* ZrS3 [Cmcm], at 4.5 GPa: rev-vdW-DF2 volume 19 Å3/atom
* Ti2FeAl3 [P6_3/mmc]: DFT (r2SCAN) volume 15 Å3/atom
* GaNb4S8 [F-43m]: r2SCAN-L volume 20 Å3/atom; vs measured: volume = 19.15 Å³/atom (50 K, diffraction)
* fluorite CdF2: rVV10 volume 14 Å3/atom; vs measured: volume = 13.03 Å³/atom (diffraction)
* Sr2Zn(OH)6 [P2_1/c]: DFT (r2SCAN) volume 10 Å3/atom
* NiIn2PuO8 [C2/m]: r2SCAN+U volume 13 Å3/atom
* VPt [Pmma]: DFT (r2SCAN) volume 14 Å3/atom; vs measured: VPt (P4/mmm): volume = 14.08 Å³/atom (diffraction)
* Sr2CaLaIr [P4/mmm]: r2SCAN-L volume 40 Å3/atom
* Hg2MnF6 [P2/c]: r2SCAN+U+rVV10 volume 13 Å3/atom
* ordered Cd0.5Hg0.25Zn0.25Se [P-4m2]: Stillinger-Weber (force field) volume 26 Å3/atom
* Li3SbSe4 [I-42m]: DFT (LDA) volume 24 Å3/atom
* delafossite CuGaO2: DFT (r2SCAN) volume 11 Å3/atom; vs measured: volume = 11.32 Å³/atom (diffraction)
* In4AlAs4Sb [R3m]: DFT (LDA) volume 28 Å3/atom
* CaLaNi [Immm]: r2SCAN+rVV10 volume 29 Å3/atom
* TiIr [Pm-3m]: AM05 volume 15 Å3/atom; vs measured: TiIr (P4/mmm): volume = 14.74 Å³/atom (diffraction)
* Cd5Li4 [I4/mmm]: GAM volume 21 Å3/atom